AlB2-type NbB2 (P6/mmm): theory against experiment

Formation energy
- lab: -180 kJ/mol, or -0.622 eV per atom (formation enthalpy, one of five measurements, from −0.60 to −0.85 eV, at 298 K)
- lab: -60 kcal/mol, or -0.867 eV/atom (formation enthalpy, 298 K)
- lab: -247 kJ/mol, or -0.854 eV/atom (formation enthalpy, 298 K, oxygen bomb calorimetry)
- lab: -251.2 kJ/mol, or -0.8678 eV/atom (formation enthalpy, 298 K)
- calculated, optB88-vdW: -0.683 eV/atom
- calculated, PBE: -0.732 eV/atom
- calculated, r2SCAN-L: -0.696 eV/atom
- calculated, LDA: -0.8 eV/atom
- calculated, vdW-DF2: -0.52 eV/atom
- calculated, LAK: -0.75 eV/atom
- calculated, PBEsol: -0.79 eV/atom
- calculated, HSE06: -0.81 eV/atom
- calculated, revTPSS: -0.817 eV/atom
- calculated, r²SCAN: -0.756 eV/atom
- calculated, PET-MAD (a learned potential that was trained on r2SCAN), at its own relaxed structure and not DFT's: -0.777 eV/atom
- calculated, PBE0: -0.812 eV/atom
- calculated, PBE+D3: -0.796 eV/atom
- calculated, TM: -0.83 eV/atom

Entropy at 300 K
- lab: 37.7 J/(mol K) (standard entropy, 298 K)
- calculated, PBEsol: 39.09 J/(K mol NbB2)
- calculated, LDA: 38.34 J/(K mol NbB2)
- calculated, PET-OMAD-S (machine-learned potential): 40.71 J/(K mol NbB2)

Resistivity at 300 K
- lab: 32 μΩ cm (hexagonal)
- lab: 12 μΩ cm (C32, hexagonal)
- calculated, PBEsol: 8.55 μΩ cm
- calculated, phonons alone in r2SCAN, at 300 K: 9.95 μΩ cm
- calculated, r²SCAN: 9.847 μΩ cm